* RbCuH₂ in C2/c, No. 15: HSE06 with spin-orbit coupling ΔEg (smallest vertical gap minus band gap, HSE06 with SOC) 0.18 eV, SOC-induced band gap narrowing (HSE06) 0.00 eV
* palladium(II) bromide (PdBr₂) in C2/c, No. 15: LDA formation enthalpy -0.56 eV per atom [experiment: PdBr2 (P21/c): formation enthalpy -104.2 kJ/mol (298 K)]
* AgMgPt₂O₆ in Cmmm, No. 65: r2SCAN mean atomic volume 11.5 Å^3/atom
* ZrTiSi in R3m, No. 160: PBEsol bulk modulus 106 GPa
* HgZnSe2 in R3m: optB88-vdW formation enthalpy -0.40 eV per atom
* Ba2ZnReO6 in Fm-3m: r2SCAN largest atomic magnetic moment 0.45 Bohr magnetons, magnetization 0.09 T, energy by which FM order is favored over the best competing order 13 meV per magnetic atom [experiment: saturation moment per atom 0.024 μB (powder, 2 K, SQUID magnetometry)]
* CeEuN₂ in P4/mmm, No. 123: r2SCAN mean atomic volume 16.2 Å^3/atom
* LiTlRe₂O₈ in P3̄, No. 147: r2SCAN+rVV10 theoretical direct gap Eg^dir 4.41 eV